Measured properties

- Ta4Se9I8 (Pna21, Z = 4, 293 K, diffraction): unit-cell volume (experimental) 2777 Å³, or 33.06 Å³ per atom
- C7BrF4N (Pna21, Z = 4, 180 K, X-ray diffraction): unit-cell volume (experimental) 745.6 Å³, or 14.34 Å³ per atom
- CsGaSb4 (Pnma, 24 atoms per cell, synchrotron powder XRD): unit-cell volume (experimental) 836.1 Å³, or 34.84 Å³ per atom
- NiBe (CsCl type (B2), Pm-3m, 2 atoms per cell): unit-cell volume (experimental) 17.74 Å³, or 8.87 Å³ per atom
- Ce2NCl3 (Ibam, 24 atoms per cell, 293 K, diffraction): unit-cell volume (experimental) 575.4 Å³, or 23.98 Å³ per atom
- C4H6O (P21/c, Z = 4, 223 K, diffraction): unit-cell volume (experimental) 352.7 Å³, or 8.02 Å³ per atom
- Ba2Sb (La2Sb type, I4/mmm, Z = 4, X-ray diffraction): unit-cell volume (experimental) 503 Å³, or 41.92 Å³ per atom
- MgCrH22O15 (P-1, Z = 2, 10 K, diffraction): unit-cell volume (experimental) 724.8 Å³, or 9.29 Å³ per atom